NbAgCo₄ (space group F-43m) by LDA (remark: doubtful) => formation energy -0.07 eV per atom
SrNi₂GeAs (space group I4mm) by r²SCAN => electrons per atom (filled shells, As 4s) 1.7, band centre from the Fermi level (filled shells, As 4s) -11.71 eV, electrons per atom (filled shells, As 4p) 4.0, band centre from the Fermi level (filled shells, As 4p) -3.90 eV
rhombohedral Bi₂Te₃, uniaxial strain ∥ [11-20]: +3%, transverse dimensions constant by rVV10 => lowest optical phonon at the zone centre (negative if imaginary) 34.65 cm⁻¹
SrCuSeF (space group P4/nmm) by HSE06 => theoretical band gap 2.49 eV [experimental value: SrCuSeF (P4/nmm): band gap 2.8 eV (film, UV-vis-NIR optical transmission)]